First-principles data

β-beryllium oxide was studied in r²SCAN, where its lattice thermal conductivity in its best direction at 300 K by the Boltzmann equation in r2SCAN equals 296.71 W/(m K).

InGeS3 (space group P-31m) was studied in r²SCAN+rVV10, where its lattice thermal conductivity in its best direction at 300 K by the Boltzmann equation in r2SCAN equals 7.15 W/(m K).

chalcopyrite magnesium silicon nitride (temperature: 300, grain: 20) was studied in r²SCAN+rVV10, where its lattice thermal conductivity in its best direction at 300 K by the Boltzmann equation in r2SCAN equals 67.19 W/(m K), its mean lattice thermal conductivity with one isotope of each element at 300 K by the Boltzmann equation in r2SCAN equals 69.11 W/(m K), its share of the heat-carrying phonons' scattering that is by four-phonon collisions at 300 K by the Boltzmann equation in r2SCAN equals 2.0 %, its free path beyond which half of the heat is carried at 300 K by the Boltzmann equation in r2SCAN equals 125.6 nm, its lattice thermal conductivity along a at 300 K by the Boltzmann equation in r2SCAN equals 67.19 W/(m K) and its lattice thermal conductivity along b at 300 K by the Boltzmann equation in r2SCAN equals 67.19 W/(m K). In experiments on MgSiN2 (Pna21), the thermal conductivity is 23 W/(m K) (polycrystal, 300 K).

AgCdAlTe3 (space group I-42d) (temperature: 300) was studied in r²SCAN+rVV10, where its lattice thermal conductivity in its best direction at 300 K by the Boltzmann equation in r2SCAN equals 1.66 W/(m K), its mean lattice thermal conductivity with one isotope of each element at 300 K by the Boltzmann equation in r2SCAN equals 1.58 W/(m K), its share of the heat-carrying phonons' scattering that is by four-phonon collisions at 300 K by the Boltzmann equation in r2SCAN equals 21.7 %, its free path beyond which half of the heat is carried at 300 K by the Boltzmann equation in r2SCAN equals 118.4 nm, its lattice thermal conductivity along a at 300 K by the Boltzmann equation in r2SCAN equals 1.66 W/(m K) and its lattice thermal conductivity along b at 300 K by the Boltzmann equation in r2SCAN equals 1.66 W/(m K).